Calculated properties

| crystal | symmetry | case | method | remark | result | expt. |
|---|---|---|---|---|---|---|
| Au2BaP4 | Fddd, orthorhombic | - | HSE06 | - | calculated direct gap Eg^dir 1.09 eV; calculated E_gap with SO coupling 0.74 eV; calculated Eg^dir (with SOC) 1.13 eV | - |
| C13H14Co | Pc, monoclinic | - | HSE06 | - | calculated direct gap Eg^dir 2.36 eV | - |
| TaCl3 | C2/m, monoclinic | - | revPBE+D3 | - | calculated direct gap Eg^dir 0.36 eV | - |
| TiPbSr2O6 | P21/c, monoclinic | - | HSE06 | - | calculated direct gap Eg^dir 3.42 eV; calculated E_gap with SO coupling 3.23 eV; calculated Eg^dir (with SOC) 3.45 eV | - |
| MgNa2F4 | Pbam, orthorhombic | - | r2SCAN | - | calculated direct gap Eg^dir 7.45 eV | - |
| ScDySe3 | Pnma, orthorhombic | - | HSE06 | 4f levels left out | calculated direct gap Eg^dir 2.35 eV | - |
| MgLuF5 | P21/c, monoclinic | - | PBE0 | - | calculated direct gap Eg^dir 10.02 eV; crystallographic density Dx 5.28 g cm⁻³; E_compound − E_competing phases 56 meV/atom | - |
| BiSrNa | P-62m, hexagonal | - | r²SCAN+rVV10 | - | calculated direct gap Eg^dir 0.82 eV; calculated E_gap with SO coupling 0.38 eV | - |
| KSr2NpCl8 | P2/m | - | r²SCAN+U | - | calculated direct gap Eg^dir 2.85 eV; calculated E_gap with SO coupling 2.70 eV | - |
| AgCoF4 | P-1 | - | HSE06 | - | calculated direct gap Eg^dir 2.01 eV | - |
| Ga2GeTe2 | R3m, rhombohedral | - | HSE06+D3 | - | calculated direct gap Eg^dir 0.93 eV; crystallographic density Dx 5.67 g cm⁻³; E_compound − E_competing phases 2 meV/atom | - |
| BiBO3 | Cc | - | HSE06 | - | calculated direct gap Eg^dir 4.83 eV | - |
| NpNaPo2 | R-3m, rhombohedral | - | HSE06 | - | calculated direct gap Eg^dir 1.75 eV | - |
| AgFeO2 | C2/c | - | HSE06 | - | calculated direct gap Eg^dir 2.34 eV | AgFeO2 (3-layer polytype, R-3m): optical gap 1.82 eV (powder, diffuse reflectance) |
| Ba2OI2 | Ibam | - | HSE06 | - | calculated direct gap Eg^dir 4.36 eV | - |
| AgF3 | P6122 | - | r2SCAN | - | calculated direct gap Eg^dir 0.87 eV | - |
| Rb2TcCl6 | Fm-3m | - | HSE06 | - | calculated direct gap Eg^dir 3.31 eV | - |
| MnCrTiP3O12 | R3c, rhombohedral | - | HSE06 | - | calculated direct gap Eg^dir 3.81 eV | - |
| CuFr2H3 | C2/c, monoclinic | - | HSE06 | - | calculated direct gap Eg^dir 2.49 eV; calculated E_gap with SO coupling 2.18 eV; calculated Eg^dir (with SOC) 2.46 eV | - |
| InNaP2S6 | R3, rhombohedral | - | HSE06 | - | calculated direct gap Eg^dir 3.35 eV; calculated E_gap with SO coupling 2.97 eV | - |
| MnCsICl2 | R-3m, rhombohedral | - | r²SCAN+U+rVV10 | - | calculated direct gap Eg^dir 3.48 eV; calculated E_gap with SO coupling 3.19 eV | - |
| orthorhombic ZnGeN2 | Pna21 | on the r2SCAN structure | LC-ωPBE | - | calculated direct gap Eg^dir 8.58 eV | band gap 3.4 eV (direct) |
| hexagonal CdO2H2 | - | - | HSE06 | - | calculated direct gap Eg^dir 3.85 eV; calculated E_gap with SO coupling 3.43 eV | CdO2H2 (P-3m1): band gap 4.45 eV (nanostructure, 40 nm, optical absorption) |
| Cu2TlBr2Cl | Cmcm, orthorhombic | - | HSE06 | - | calculated direct gap Eg^dir 3.44 eV; calculated E_gap with SO coupling 3.04 eV; calculated Eg^dir (with SOC) 3.25 eV | - |